Calculated properties

[PBEsol] KBaSc2O6 in P4/mmm: volume = 14.2 Å³ per atom
[r²SCAN+rVV10] Sn3GeTe4 in R3m: volume = 31.2 Å³ per atom
[r²SCAN+rVV10] Cs2BeHfTe4 in Fddd: volume = 40.2 Å³ per atom
[r2SCAN] Ti2CrNiIr2Ga2 in P-4m2: volume = 13.8 Å³ per atom
[r2SCAN] Sr3Ga2Sn2 in Immm: volume = 31.0 Å³ per atom
[HISS] ordered Ba0.75Sr0.25GaSi in P-6m2, -2.25% axial strain in the [0001] direction: volume = 25.5 Å³ per atom
[N12] Zr3FeSe6 in R-3 (remark: doubtful): volume = 19.8 Å³ per atom
[r²SCAN+rVV10] Bi4SbS7 in Cm: volume = 25.4 Å³ per atom
[PBEsol] ordered AlP0.6Sb0.4 in R3m: volume = 23.7 Å³ per atom
[r²SCANh] RbTl2NbSe4 in I-42m, P = 3 GPa: volume = 29.3 Å³ per atom
[rVV10] AuBO2 in C2/c: volume = 13.4 Å³ per atom
[BEEF-vdW] Ag3InGa2Se6 in C2/m: volume = 22.5 Å³ per atom
[PET-OMat-S (machine-learned potential)] HfPd7 in Fm-3m, P = 4.5 GPa: volume = 15.3 Å³ per atom
[HSE06] Ba2SnBi5 in I4mm: volume = 34.2 Å³ per atom
[OFR2] V2Nb2MoWP6 in R3: volume = 14.5 Å³ per atom
[rVV10] C6H2Cl2O4 in P21/c, +1% biaxial strain in the (001) plane (remark: doubtful: the cell isn't fully relaxed): volume = 12.2 Å³ per atom; vs expt.: unstrained C6H2Cl2O4 (P21/c): volume 12.31 Å³/atom (100 K, diffraction)
[vdW-DF-cx] IrSbSe4 in Pnma: volume = 22.7 Å³ per atom
[r²SCAN+rVV10] GaSb1−xPx (x = 0.111) in F-43m, random mixed crystal: volume = 27.4 Å³ per atom
[r²SCAN+rVV10] LuO(IO3) in Pca21: volume = 13.4 Å³ per atom
[r²SCAN+rVV10] Rb3Ce2USe6 in C2/m: volume = 32.7 Å³ per atom
[r²SCAN+rVV10] Ag3OsBr9 in Cc: volume = 28.4 Å³ per atom
[r²SCAN+rVV10] ordered Sn0.5Ge0.5OF2 in P-1: volume = 11.5 Å³ per atom
[r2SCAN] Cu2Ag3 in P4/nmm: volume = 15.0 Å³ per atom
[r2SCAN] Zr6GaP2 in P-62m, under biaxial strain of +3% in the (0001) plane: volume = 20.0 Å³ per atom